DFT results

Fe(C$_4$H$_4$N$_8$)(SCN)$_2$·2H$_2$O in P$\bar{1}$
functional: r2SCAN+rVV10
band-gap shift per unit pressure: -5.7 meV/GPa
calculated slope of E$_g$ versus the natural logarithm of volume: 0.09 eV
calculated logarithmic volume derivative of the minimum direct bandgap: -0.25 eV
B: 15.1 GPa

SbP2O7 in P21/c
functional: r2SCAN meta-GGA
net magnetization: 0.00 μB/atom

BaCaCoN$_2$ in C2/m
functional: r2SCAN meta-GGA
remark: without scattering by spins
a-axis lattice thermal conductivity at 300 K (r2SCAN, phonon BTE): 6.00 W/(m·K)
b-axis κ$_l$ at T = 300 K obtained by solving the BTE with the r²SCAN functional: 4.98 W/(m·K)
lattice thermal conductivity along the c axis at 300 K (BTE, r2SCAN): 4.36 W/(m·K)
Tr(κ$_L$)/3 of the isotopically pure material at 300 K (BTE, r2SCAN functional): 4.86 W/(m·K)
r2SCAN Boltzmann-transport lattice thermal conductivity κ$_l$ along the best-conducting direction at 300 K: 6.02 W/(m·K)

bismuth-IV, under uniaxial strain of +1.5% in the [001] direction
functional: GGA-PBEsol
cell parameter a: 11.27 Å
unit-cell parameter b: 6.629 Å
unit cell dimension c: 6.633 Å
D$_{calc}$: 11.21 g/cm^3
nearest-neighbor distance averaged over all atoms: 3.300 Å
minimum first-shell distance around Bi: 3.251 Å
experimental value: Bi (Cmce): a = 4.53, c = 4.87 Å (film, 1 layer, 295 K, STM, on the paper's own axes); unstrained Bi (phase not stated): density = 9.8 g/cm³ (solid phase)

barium gallate in C2
functional: r2SCAN shifted to the HSE06 gap
refractive index in the long-wavelength limit: 1.71
electronic dielectric constant: 2.91
589 nm refractive index: 1.73
double refraction at long wavelengths: 0.051
birefringence (λ = 589 nm): 0.052
Abbe value: 40

TiMo2 in I4/mmm
functional: r2SCAN meta-GGA
heat of formation: -0.15 eV/atom

Cu$_3$Sn in P6$_3$/mmc, -1.5% (11$\bar{2}$0) biaxial strain
functional: r2SCAN meta-GGA
lowest zone-centre optic mode frequency (negative when imaginary): 82.80 cm⁻¹

Ba2MgPuO6 in Fm-3m
functional: r2SCAN meta-GGA
heat of formation: -3.04 eV/atom
experimental value: formation enthalpy = -2995.8 kJ/mol (single crystal, 298.15 K)

SrAlInSnO6 in R3
functional: r2SCAN+D3(BJ)-ATM
lowest zone-centre optic mode frequency (negative when imaginary): 133.8 cm⁻¹
average high-frequency dielectric constant: 3.861
directionally averaged long-wavelength refractive index: 1.965
linear birefringence (e-ray index minus o-ray index): -0.015

Ge$_3$C$_2$ in Imm2
functional: PET-OMat-S (machine-learned potential)
heat of formation: 0.47 eV/atom

C$_{14}$H$_{16}$O$_2$ in P$\bar{1}$
functional: r2SCAN+rVV10 shifted to the HSE06 gap
photon energy at which the direct absorption coefficient reaches 1 μm⁻¹: 5.70 eV
calculated absorption onset energy minus bandgap: 0.01 eV
photon energy at which the direct absorption coefficient reaches 10 μm⁻¹: 5.98 eV
direct contribution to the absorption coefficient at 589 nm: 0.00 per μm
ideal solar cell efficiency for a 0.5 μm thick absorber with direct absorption only: 0.0 %

CrSe2 in P63/mmc
functional: r2SCAN+rVV10
heat of formation: -0.54 eV/atom

YSc$_2$Pt$_6$Pd$_3$ in C2/m
functional: WC
D(E) averaged from about 0.4 eV below to about 0.4 eV above E$_F$: 0.702 states/eV per atom

Ag$_2$BaGeS$_4$(100)/GaAs(111)A junction, fit 2
functional: r2SCAN+rVV10
work of interfacial separation: 0.807 J/m²
shortest distance across the interface: 2.36 Å
interfacial dipole shift: 0.206 eV

NbMoGa$_6$ in P4/mmm
functional: GGA-PBEsol
calculated E$_g$: 0.00 eV

R-3m Al4C3(0001) on Fd-3m MgAl2O4(111)
functional: r2SCAN+rVV10 with HSE06 band edges
valence-band offset (Al$_4$C$_3$ minus MgAl$_2$O$_4$): 2.82 eV
conduction-band offset (Al$_4$C$_3$ minus MgAl$_2$O$_4$): -2.30 eV